First-principles data

Formula	Space group	Method	Remark	Volume [Å³/atom]	experiment
C14H18Au2Cl4N2	C2/m, #12	PET-OMat-S+D3(BJ) (machine-learned potential)	-	11.2	volume = 11.88 Å³/atom (298 K, diffraction)
Ag6InSn	P-6m2	PBEsol	-	17.9	-
ZnSiP2	Pna21	PBEsol	-	18.7	-
Lu3Ru	Pnma, #62	r2SCAN	-	24.2	-
Nb3Fe	Fm-3m, #225	r2SCAN	doubtful: a missing or small moment may come from starting with too little spin, or none	15.8	-
Hg2TeSe	P-4m2, #115	r²SCAN+rVV10	-	31.8	-
SmRh3B	Pm-3m	r2SCAN	-	14.9	volume = 14.76 Å³/atom (diffraction)
WTi3C4	P-6m2, #187	PBEsol	-	10.5	-
RuAg2O2F4	C2/m	SCAN+rVV10	-	13.6	-
BaMgSn3	I4mm, #107	r2SCAN	-	31.1	-
Fr2CuAgTiS4	C222, #21	PET-MAD-S 1.6+D3(BJ) (machine-learned potential)	-	27.1	-
Pd3Ag	I4/mmm	optB86b-vdW	-	15.4	-
Co2Zn2Al	I4/mmm, #139	r²SCAN+rVV10	-	11.9	-
ScMg2In	Amm2, #38	r2SCAN	-	22.3	-
Ag2MnSnSe4	Pmn2_1, #31	r²SCAN+rVV10	-	26.5	-
EuCoRuSi2	I-4m2	SevenNet-l3i5 (machine-learned potential)	-	16.6	-